At the r²SCAN+U+rVV10 level, monoclinic V(AsO4)F (space group No. 15) shows a volume of 12.7 Å³/atom.
At the PBEsol level, orthorhombic AuCuAgS2 (space group No. 59) (2 + 2 superlattice) shows a volume of 17.6 Å³/atom.
According to r2SCAN, monoclinic Pb3Ti2SnO9 (space group No. 8) (-1.5% uniaxial strain along [001]) has a volume of 12.9 Å³/atom.
At the HISS level, tetragonal ScIrGa5 (space group No. 123) shows a volume of 16.8 Å³/atom.
At the r2SCAN level, Mg4PdGa (space group F-43m) shows a volume of 19.2 Å³/atom.
As measured, Mg2Si (Fm-3m) has a volume of 21.34 Å³/atom (diffraction). According to PBEsol, antifluorite Mg2Si has a volume of 21.1 Å³/atom.
At the r2SCAN level, orthorhombic V6Mo5Cr (space group No. 65) shows a volume of 14.1 Å³/atom.
At the r2SCAN level, monoclinic Pb2Mg2As2O8ClF (space group No. 5) shows a volume of 14.5 Å³/atom.
According to rVV10, trigonal NbMoS3Se (space group No. 156) has a volume of 20.0 Å³/atom.
At the PBEsol level, monoclinic K2CoF2Br2 (space group No. 12) (+2% biaxial strain in the (001) plane) shows a volume of 22.4 Å³/atom.
According to r²SCAN+D3(BJ), In2PbBr6 (space group R3) has a volume of 36.1 Å³/atom.
At the PBEsol level, TiSnO4 (space group I-4m2) (+4.5% biaxial strain in the (001) plane) shows a volume of 13.2 Å³/atom.